Sn4Ag4Ce3 (121) surface (Immm, no. 71)
functional: r2SCAN
H adsorption energy (r2SCAN): -0.17 eV
Cl adsorption energy (r2SCAN): -2.16 eV
E_ads(H) − E_ads(Cl) (r2SCAN): 1.98 eV

Ag4SF2 (P2/m)
functional: r2SCAN
absorption cross section per particle volume (C_abs/V) for a small sphere immersed in water, 400 to 700 nm: 13 μm²/μm³
absorption cross section per particle volume (C_abs/V) for a small sphere immersed in water, 700 to 1350 nm: 12 μm²/μm³

a-Ge42Te27Se17Si14
functional: r2SCAN+rVV10
remark: a learned potential made the glass
electronic dielectric constant εel: 13.2
zero-frequency dielectric constant: 18.1

RhSb3 (Im-3)
functional: r2SCAN+D4
cell volume per atom: 24.9 Å³/atom
experimental value: volume = 24.59 Å³/atom (diffraction)

AgAlP2S6 (Fdd2)
functional: r2SCAN shifted to the HSE06 gap
refractive index for 589 nm light polarised parallel to the a-axis: 2.31
refractive index nb at 589 nm: 2.41
n (E ∥ c, λ = 589 nm): 2.55

Co2K3O4 (C2/c, no. 15)
functional: r2SCAN+U shifted to the HSE06 gap
static refractive index n(0): 1.89
ε∞: 3.57
n at 589 nm: 2.00
optical birefringence (λ → ∞): 0.279
birefringence at 589 nm: 0.416
direct optical absorption onset E_onset at 1 μm⁻¹: 2.70 eV

Zr3PdPt2Al3 (P-62m)
functional: r2SCAN
ε2^inter(0.5 eV): 11
ε2^inter(0.75 eV): 29
ε2^inter(1 eV): 35
ε2^inter(1.25 eV): 25
ε2^inter(1.5 eV): 26
ε2^inter(2 eV): 32

C6H4Cl2CoN2 (Pnma)
functional: r2SCAN+rVV10
remark: elastically unstable
crystal density: 1.93 g/cm3

Li2MgZnN2 (R3m), (11-20) surface, 8.7 Å film
functional: PBEsol
conduction band minimum below the vacuum level: 2.82 eV

Zn2PdZr3 (P4/mmm, no. 123)
functional: r2SCAN
calculated energy band gap: 0.00 eV

Zr4Zn (I4/m)
functional: r2SCAN
modulus of the zinc nuclear quadrupole coupling e²Qq/h: 2.05 MHz
highest Zn NQR frequency: 0.616 MHz

Ni21Si2B6 (Fm-3m, no. 225)
functional: r2SCAN
d(log moment)/d(log volume): 2.94
B: 250 GPa